First-principles data

Formula & Space group & System & Functional & Remark & Result & lab value \\
\hline
orthorhombic Ca$_2$Cu$_2$Ga & Immm, orthorhombic & - & r2SCAN & - & incompressibility 55 GPa & - \\
Cs2SrCo3F12 & C2/m & - & r2SCAN+U shifted to the HSE06 gap & - & refractive index extrapolated to infinite wavelength 1.60; high-frequency dielectric constant 2.56; refractive index n (λ = 589 nm) 1.58; double refraction at long wavelengths 0.093; Δn(589 nm) 0.135; direct-transition absorption onset at α = 1 × 10⁴ cm⁻¹ 1.51 eV & - \\
orthorhombic ordered Mg$_{0.5}$Zn$_{0.5}$Se & Pmc2$_1$, orthorhombic & antisite Zn on the Se sublattice, 2b site (0.5, 0.34, 0.87) & DD-RSH-CAM & further charges may be stable & E(+2/+1) - E$_{VBM}$ 2.14 eV; E$_{CBM}$ - E(+2/+1) 1.66 eV; E(+1/0) - E$_{VBM}$ 2.63 eV; E$_{CBM}$ - E(+1/0) 1.17 eV; E(0/−1) - E$_{VBM}$ 3.40 eV; E$_{CBM}$ - E(0/−1) 0.40 eV & - \\
orthorhombic indium sulfide bromide & Pmn2$_1$, orthorhombic & - & r2SCAN+D4 & - & V/N 29.5 Å3/atom & - \\
tetragonal Sr$_2$Ag$_3$AuIn$_4$ & P-4m2, tetragonal & - & r2SCAN & - & ρλ product along the least favorable axis 48.1 ×10⁻¹⁶ Ω m² & - \\
orthorhombic ordered In$_{0.25}$Ga$_{0.5}$Al$_{0.25}$As & Pmm2, orthorhombic & - & HSE06 & - & lowest Γ-point phonon frequency excluding acoustic modes (imaginary reported as negative) 58.03 cm⁻¹ & - \\
Sr2InAs2 & Cc & - & PBEsol & - & electronic DOS in a window of about ±0.4 eV centered on the Fermi energy 0.291 states/eV per atom & - \\
Na3MnSn3Se8 & R-3m & - & r2SCAN+rVV10 & - & n(Mn 3d) per atom summed over filled states 5.3; barycentre of the filled part of the Mn 3d band referenced to the Fermi energy -3.09 eV; n(Sn 5s) per atom summed over filled states 1.4; barycentre of the filled part of the Sn 5s band referenced to the Fermi energy -7.82 eV; n(Sn 5p) per atom summed over filled states 2.0; n(Se 4p) per atom summed over filled states 4.7 & - \\
orthorhombic Sr$_3$Hf$_2$O$_7$ & Ccce, orthorhombic & - & r2SCAN & - & relative change in cell parameter a (%) for a relative volume change of 1% 0.38; Δb/b (%) per 1% ΔV/V 0.23; percentage change in lattice constant c for a volume change of 1% 0.39 & - \\
Y2PtSi3 & P6/mmm & Hf substituting for Y (next to 12 Si), 1 in 8 & HSE06 & doubtful & ΔE$_{sub}$ 1.44 eV & - \\
tetragonal CaNi$_2$AsP & I4mm, tetragonal & - & r2SCAN & - & ε″ (interband, 0.5 eV) 43; ε″ (interband, 0.75 eV) 27; ε″ (interband, 1 eV) 15; ε″ (interband, 1.25 eV) 14; ε″ (interband, 1.5 eV) 19; ε″ (interband, 2 eV) 11 & - \\
Sc3SeBr4Cl3 & P3m1 & - & r2SCAN+rVV10 & - & V/N 27.5 Å3/atom & - \\
PbCl2-type ThS2 & Pnma & - & vdW-DF3-opt2 & - & E$_f$ -2.14 eV per atom & formation enthalpy -626.3 kJ/mol (298 K) \\
orthorhombic SnPb$_2$TeO$_4$Br$_2$ & Amm2, orthorhombic & +2.4% biaxial strain in (100), no Poisson relaxation & r2SCAN+SOC & - & computed energy gap 1.62 eV & - \\
hexagonal ZrO & P-62m & - & r2SCAN & - & V/N 12.9 Å3/atom & ZrO (Fm-3m): volume 12.33 Å³/atom (diffraction) \\
Ta2V3P2 & C2/m & - & r2SCAN & - & stiffness matrix element C$_{46}$ 4.6 GPa & - \\
orthorhombic La$_3$Cu$_4$Sn$_4$ & Immm, orthorhombic & - & r2SCAN & - & shear modulus μ 46 GPa; modulus of elasticity in tension 116 GPa & - \\
cubic IrSbTe & P2$_1$3, cubic & - & r2SCAN+D4 & - & shear modulus μ 91 GPa; modulus of elasticity in tension 223 GPa & - \\
clinopyroxene CaZnGe2O6 & C2/c & Zn on Ca's site, in the growth that favours it most & r2SCAN with HSE06 band edges & - & defect formation energy E^f for a mid-gap Fermi level 0.66 eV & - \\
Ni4 Si1 Sm1 & Cmmm, orthorhombic & - & r2SCAN & - & average vacancy-set energy 1.47 eV & - \\
Al2Ge3 & Fmmm & - & HSE12s & - & electronic DOS in a window of about ±0.2 eV centered on the Fermi energy 0.372 states/eV per atom & - \\
monoclinic Cs$_2$U$_2$PuTe$_6$ & C2/m, monoclinic & - & r2SCAN+rVV10 & - & electron effective mass along b 0.90 m_0; effective mass of electrons at an angle of 3° to the crystallographic a axis 9.3 m_0 & - \\
orthorhombic ordered Mg$_{0.5}$Cd$_{0.5}$Te$_{0.5}$Se$_{0.5}$ & I2$_1$2$_1$2$_1$, orthorhombic & - & r2SCAN + SOC & - & relaxation-time-normalized electrical conductivity of the undoped crystal parallel to the a axis at 900 K 0.00018 ×10¹⁸ per Ω m s; undoped conductivity σ along lattice vector b divided by scattering time τ at 900 K 0.00017 ×10¹⁸ per Ω m s; relaxation-time-normalized electrical conductivity of the undoped crystal parallel to the c axis at 900 K 0.00017 ×10¹⁸ per Ω m s & - \\
rhombohedral AuAgCl$_6$ & R-3, rhombohedral & -1% (0001) biaxial strain & r2SCAN & - & lowest Γ-point phonon frequency excluding acoustic modes (imaginary reported as negative) 72.71 cm⁻¹ & - \\